Calculated properties

Within DFT (r2SCAN), Li6Nd(BO3)3 in P21/c is found to have a 5d orbital population per Nd atom (occupied states) of 1.2, a mean energy of the filled neodymium 5d states measured from the valence band edge of -3.01 eV, a 2p orbital population per B atom (occupied states) of 1.1, a mean energy of the filled boron 2p states measured from the valence band edge of -4.16 eV, a 2p orbital population per O atom (occupied states) of 5.1 and a mean energy of the filled oxygen 2p states measured from the valence band edge of -2.48 eV.

LiVO3 in R3c was studied in r2SCAN, harmonic, where its min. optical phonon freq. at Γ (DFT-r2SCAN, neg. if imag.) equals 184 cm-1, its highest zone-centre mode frequency from r²SCAN, neglecting LO–TO splitting equals 917 cm-1, its lowest cell-doubling phonon frequency (r2SCAN, negative if imaginary) equals 124 cm-1, its phonon ω_min (r2SCAN, negative if imaginary, else 0) equals 0 cm-1, its phonon cutoff frequency from r2SCAN equals 930 cm-1 and its average phonon frequency (r2SCAN) equals 412 cm-1.

KNaNdNbO5 in P4/nmm was studied in DFT (r2SCAN), where its per-axis rms displacement of K atoms from equilibrium at 298 K equals 0.163 Å, its per-axis rms displacement of Na atoms from equilibrium at 298 K equals 0.094 Å, its per-axis rms displacement of Nd atoms from equilibrium at 298 K equals 0.075 Å, its per-axis rms displacement of Nb atoms from equilibrium at 298 K equals 0.069 Å and its per-axis rms displacement of O atoms from equilibrium at 298 K equals 0.098 Å.

Mg3ZnSe4 in Amm2 (biaxially strained by -1% in the (010) plane) was studied in DFT-PBEsol, where its lowest optical-branch frequency at the BZ center (negative for an imaginary mode) equals 19.31 cm-1, its ⟨ε∞⟩ equals 5.064 and its long-wavelength index of refraction (isotropic average) equals 2.250.

Within r2SCAN+rVV10 with HSE06 band edges, Cl on S's site in Se2S in C2 (in the growth that favours it most) is found to have a defect formation energy of the +1 charge state for EF at the valence band edge of 0.83 eV, a defect formation energy of the 0 charge state for EF at the valence band edge of 1.33 eV and a defect formation energy of the -1 charge state for EF at the valence band edge of 2.51 eV.

Within hybrid DFT (HSE06), Ba2ZrSnO6 in P4/mmm is found to have a theoretical lowest direct band-gap energy E_dir of 4.369 eV. In experiments on BaZr0.5Sn0.5O3 (alloy, Pm-3m), the band gap is 4.2 eV (UV-vis diffuse reflectance at room temperature).

Ta4Ni3PtB4 in Pm was studied in DFT (r2SCAN), where its modulus of rigidity (G) equals 174 GPa and its Young's modulus E equals 435 GPa.

Within hybrid DFT (HSE06), YCoSi in P4/nmm (remark: doubtful: it relaxed to a cell whose proportions differ from the given one's by over 8%) is found to have a volume per atom of 18.4 Å³ per atom.

TaW7 in P4/mmm was studied in DFT (r2SCAN), where its λe-ph equals 0.18, its partial λ of the lowest three phonon branches relative to λ_tot equals 14 %, its superconducting transition temperature equals 0.00 K, its Tc^aniso equals 0.00 K, its electronic heat capacity coefficient renormalised by electron-phonon coupling equals 6.8 mJ/(K² mol of formula units) and its total density of states at EF (spin up + spin down) equals 0.31 per eV per atom.

Within DFT (r2SCAN), a (100)-oriented surface of half-Heusler MgCuSn (terminated by half a plane of Cu, with MgSn beneath) is found to have a Δz of surface Cu (positive away from the slab center) of -0.30 Å.

Sc2Pd4GaAl in P4/mmm was studied in DFT (r2SCAN), where its interband imaginary permittivity ε″ at 3 eV equals 7.6 and its interband imaginary permittivity ε″ at 5 eV equals 9.3.

Within r2SCAN+rVV10, RbGdMnTe3 in Cmcm is found to have an abs(CQ) for Gd of 168 MHz, a highest zero-field quadrupole resonance frequency of the Gd nuclei of 84.3 MHz, an electric field gradient (EFG) Vzz at manganese nuclei of -2.42 ×10²¹ V/m², a ηQ(Mn) of 0.19, an abs(CQ) for Mn of 19.3 MHz and a highest zero-field quadrupole resonance frequency of the Mn nuclei of 5.75 MHz.

La12OCl34 in Pm (site: La5) was studied in PBEsol, at the ground state's structure, where its estimated depth of the Ce³⁺ 5d level below the conduction band edge equals 1.12 eV.

Within r2SCAN+rVV10 shifted to the HSE06 gap, HoY2Ag3S6 in C2/m is found to have a refractive index at 589 nm at 37° to the c axis of 2.62, a b-axis refractive index at 589 nm of 2.76 and a refractive index at 589 nm for light polarized at 47° to a of 2.76.

Within r2SCAN+rVV10, Sc3In3UTe8 in R-3m is found to have a 5f orbital population per U atom (occupied states) of 2.9, a barycentre of the filled part of the U 5f band referenced to the Fermi energy of -0.67 eV, a 5s orbital population per Te atom (occupied states) of 1.7, a barycentre of the filled part of the Te 5s band referenced to the Fermi energy of -11.13 eV, a 5p orbital population per Te atom (occupied states) of 4.5 and a barycentre of the filled part of the Te 5p band referenced to the Fermi energy of -2.70 eV.

Within HISS, the (11-20) surface of ZnInPS in R3m (12.0 Å film) is found to have a theoretical bandgap of 2.67 eV.